Computed values

r2SCAN predicts that Mn2Fe7 (P-3m1) has a shear modulus G of 51 GPa. r2SCAN gives C1 Hf2 Ru6 (Fm-3m, No. 225) a shear modulus G of 124 GPa, a Young's modulus E of 323 GPa, a Poisson ratio of 0.30, a D<sub>calc</sub> of 12.8 g/cm3, a bulk modulus (K) of 269 GPa and an elastic anisotropy (universal index) of 0.44. r2SCAN+rVV10 predicts that Fe3 La2 (P-3m1, No. 164) has a shear modulus G of 16.8 GPa, a Young's modulus E of 43.2 GPa, a Poisson ratio of 0.28, a D<sub>calc</sub> of 6.48 g/cm3, a bulk modulus (K) of 18.2 GPa and an elastic anisotropy (universal index) of 3.4. r2SCAN+rVV10 gives ZnNiP2S6 (Cc) a shear modulus G of 23 GPa and a Young's modulus E of 57 GPa. r2SCAN+rVV10 gives Cu3 Ge1 In6 Se12 Te1 Tl1 (R3, No. 146) a shear modulus G of 16 GPa and a Young's modulus E of 41 GPa. r2SCAN gives Fe2 Sc1 Ta1 (Fm-3m, No. 225) a shear modulus G of 82.3 GPa, a Young's modulus E of 200 GPa, a Poisson ratio of 0.21, a D<sub>calc</sub> of 9.71 g/cm3, a bulk modulus (K) of 116 GPa and an elastic anisotropy (universal index) of 0.26. r2SCAN predicts that O6 Sc1 Sr2 V1 (Fm-3m, No. 225) has a shear modulus G of 102 GPa, a Young's modulus E of 256 GPa, a Poisson ratio of 0.25, a D<sub>calc</sub> of 4.99 g/cm3, a bulk modulus (K) of 172 GPa and an elastic anisotropy (universal index) of 0.02. r2SCAN gives Ta5Ru (P4/mmm) a shear modulus G of 85.3 GPa, a Young's modulus E of 227 GPa, a Poisson ratio of 0.33, a D<sub>calc</sub> of 16.2 g/cm3, a bulk modulus (K) of 225 GPa and an elastic anisotropy (universal index) of 0.09. r2SCAN predicts that Co7 Ge6 Hf4 (Im-3m, No. 229) has a shear modulus G of 111 GPa, a Young's modulus E of 274 GPa, a Poisson ratio of 0.24, a D<sub>calc</sub> of 10.9 g/cm3, a bulk modulus (K) of 175 GPa and an elastic anisotropy (universal index) of 0.06. r2SCAN+rVV10 gives zinc-blende InAs (F-43m) a shear modulus G of 28.6 GPa, a Young's modulus E of 74.0 GPa, a Poisson ratio of 0.29, a D<sub>calc</sub> of 5.60 g/cm3, a bulk modulus (K) of 60.0 GPa and an elastic anisotropy (universal index) of 0.70. Measurements on InAs (F-43m) find a shear modulus of 30.5 GPa (isotropic average), a Young's modulus of 74 GPa, a Poisson's ratio of 0.282 (isotropic average of measured elastic constants), a density of 5.667 g/cm³ (zincblende) and a bulk modulus of 60 GPa (zincblende). r2SCAN+U predicts that perovskite CaCrO<sub>3</sub> has a shear modulus G of 108 GPa and a Young's modulus E of 274 GPa. r2SCAN gives Ga3 Hf1 Ni12 (P4/mmm, No. 123) a shear modulus G of 93.8 GPa, a Young's modulus E of 244 GPa, a Poisson ratio of 0.30, a D<sub>calc</sub> of 9.89 g/cm3, a bulk modulus (K) of 202 GPa and an elastic anisotropy (universal index) of 0.77. r2SCAN predicts that Ga1 P1 Pt5 (P4/mmm, No. 123) has a shear modulus G of 73.9 GPa, a Young's modulus E of 201 GPa, a Poisson ratio of 0.36, a D<sub>calc</sub> of 16.9 g/cm3, a bulk modulus (K) of 237 GPa and an elastic anisotropy (universal index) of 0.92. r2SCAN gives Bi1 Cu1 Yb1 (P6<sub>3</sub>/mmc, No. 194) a shear modulus G of 28.9 GPa, a Young's modulus E of 73.6 GPa, a Poisson ratio of 0.27, a D<sub>calc</sub> of 10.4 g/cm3, a bulk modulus (K) of 47.9 GPa and an elastic anisotropy (universal index) of 0.56. r2SCAN gives Mn5 Ta4 Ti1 (P4/mmm, No. 123) a shear modulus G of 105 GPa, a Young's modulus E of 274 GPa, a Poisson ratio of 0.30, a D<sub>calc</sub> of 12.5 g/cm3, a bulk modulus (K) of 232 GPa and an elastic anisotropy (universal index) of 0.79. r2SCAN gives rock-salt YS (Fm-3m, No. 225) a shear modulus G of 48.3 GPa, a Young's modulus E of 125 GPa, a Poisson ratio of 0.29, a D<sub>calc</sub> of 4.76 g/cm3, a bulk modulus (K) of 100 GPa and an elastic anisotropy (universal index) of 2.7. Experiment gives YS (Fm-3m) a shear modulus of 48.88 GPa (single crystal, isotropic average of ultrasonic single-crystal elastic constants), a Young's modulus of 125.5 GPa (single crystal, isotropic average of ultrasonic single-crystal elastic constants), a Poisson's ratio of 0.284 (single crystal, isotropic average of ultrasonic single-crystal elastic constants), a density of 4.95 g/cm³ and a bulk modulus of 96.9 GPa (single crystal, sound velocity at 30 MHz). r2SCAN gives LaAuO (R-3m) a shear modulus G of 31.9 GPa, a Young's modulus E of 85.1 GPa, a Poisson ratio of 0.33, a D<sub>calc</sub> of 9.16 g/cm3, a bulk modulus (K) of 85.0 GPa and an elastic anisotropy (universal index) of 1.3. r2SCAN gives GdRuO3 (Pnma) a shear modulus G of 74.6 GPa, a Young's modulus E of 199 GPa, a Poisson ratio of 0.34, a D<sub>calc</sub> of 8.69 g/cm3, a bulk modulus (K) of 197 GPa and an elastic anisotropy (universal index) of 0.58. r2SCAN gives anticotunnite Li<sub>2</sub>O a shear modulus G of 50.4 GPa, a Young's modulus E of 125 GPa, a Poisson ratio of 0.24, a D<sub>calc</sub> of 2.19 g/cm3, a bulk modulus (K) of 79.7 GPa and an elastic anisotropy (universal index) of 1.3. As measured, Li2O (Pnma) has a bulk modulus of 188 GPa (anti-cottunite). As measured, Li2O (Fm-3m) has a Young's modulus of 140 GPa (ceramic) and a density of 2013 kg/m³, or 2.013 g/cm³ (298 K). r2SCAN gives B2 Cr1 Ru5 Ta2 (P4/mbm, No. 127) a shear modulus G of 159 GPa, a Young's modulus E of 401 GPa, a Poisson ratio of 0.27, a D<sub>calc</sub> of 12.3 g/cm3, a bulk modulus (K) of 285 GPa and an elastic anisotropy (universal index) of 0.02. r2SCAN gives eta-carbide Mo<sub>3</sub>Ni<sub>3</sub>C a shear modulus G of 121 GPa and a Young's modulus E of 317 GPa. r2SCAN predicts that CaMg2Co9 (R-3m) has a shear modulus G of 49.7 GPa, a Young's modulus E of 131 GPa, a Poisson ratio of 0.32, a D<sub>calc</sub> of 6.32 g/cm3, a bulk modulus (K) of 117 GPa and an elastic anisotropy (universal index) of 0.72. r2SCAN predicts that delafossite CuRhO2 (R-3m) has a shear modulus G of 49 GPa and a Young's modulus E of 134 GPa. r2SCAN gives As3 Cs1 Si1 Zn2 (P4<sub>2</sub>/mmc, No. 131) a shear modulus G of 24 GPa and a Young's modulus E of 63 GPa.